Computed values

Cs2KMn3F12 (C2/c) by r2SCAN+U (remark: without LO-TO splitting) => top optical phonon 690 cm⁻¹
Ba4BiAsO8 (Cmmm) by SevenNet-0+D3(BJ) (machine-learned potential) (remark: without LO-TO splitting) => top optical phonon 597 cm⁻¹
Pt5In (P-62m), +1.6% biaxial strain in (0001), no Poisson relaxation by HSE06 (remark: without LO-TO splitting) => top optical phonon 162 cm⁻¹
La2AgPb (Fm-3m) by PET-OMAD-S (machine-learned potential) (remark: without LO-TO splitting) => top optical phonon 96 cm⁻¹
CuPt-type In0.5Al0.5P by PBEsol (remark: without LO-TO splitting) => top optical phonon 417 cm⁻¹
Mo2SSe2Te (P3m1), using the Hf2SSe2Te cell parameters by r2SCAN+rVV10 (remark: without LO-TO splitting) => top optical phonon 266 cm⁻¹
CoNiAl2 (P4/mmm) by r²SCAN (remark: without LO-TO splitting) => top optical phonon 380 cm⁻¹
fluorite-type PtSn2, +2.4% biaxial strain in (110), no Poisson relaxation by PBEsol (remark: without LO-TO splitting) => top optical phonon 133 cm⁻¹
Rb2PbSe2O8 (R-3m), using the K2PbSe2O8 cell parameters by PBEsol (remark: without LO-TO splitting) => top optical phonon 894 cm⁻¹
Na3Ni(CO3)(PO4) (P21/m) by r2SCAN+U (remark: without LO-TO splitting) => top optical phonon 1551 cm⁻¹
Ca2RhLiN (P4/mmm) by SG4 (remark: without LO-TO splitting) => top optical phonon 733 cm⁻¹
In4GaP4As (Imm2) by r²SCAN (remark: without LO-TO splitting) => top optical phonon 343 cm⁻¹
BaSrAuBi (F-43m) by r2SCAN+rVV10 (remark: without LO-TO splitting) => top optical phonon 103 cm⁻¹
Ag2HgO2 (P43212) by HSEsol (remark: without LO-TO splitting) => top optical phonon 612 cm⁻¹
magnetite (iron(II,III) oxide), under uniaxial strain of -1.5% in the [001] direction by r²SCAN (remark: without LO-TO splitting) => top optical phonon 622 cm⁻¹ [observed: unstrained Fe3O4 (cubic spinel (above Verwey transition), Fd-3m): highest zone-centre phonon = 670 cm⁻¹ (single crystal, 150 K, polarized Raman scattering)]
Ba4BiPO (I4mm) by r2SCAN+rVV10 (remark: without LO-TO splitting) => top optical phonon 280 cm⁻¹
Al2Tl2SSe3 (P3m1) by PBEsol (remark: without LO-TO splitting) => top optical phonon 383 cm⁻¹
Mn3N (P-6m2) by PET-OMat-S (machine-learned potential) (remark: without LO-TO splitting) => top optical phonon 575 cm⁻¹
CdGaSbTe (R3m) by HSE06 (remark: without LO-TO splitting) => top optical phonon 209 cm⁻¹
TaNbAsN (Pmm2) by HSE06 (remark: without LO-TO splitting) => top optical phonon 529 cm⁻¹
CuCrSbO6 (P42nm) by r2SCAN+U (remark: without LO-TO splitting) => top optical phonon 773 cm⁻¹
IrCuAl2 (Fm-3m) by vdW-DF3-opt2 (remark: without LO-TO splitting) => top optical phonon 313 cm⁻¹
tetrapalladium sulfide (Pd4S) (P-421c), under uniaxial strain of +2.4% in the [100] direction by r²SCAN (remark: without LO-TO splitting) => top optical phonon 308 cm⁻¹
AuAsSe (Pca21) by r2SCAN+rVV10 (remark: without LO-TO splitting) => top optical phonon 257 cm⁻¹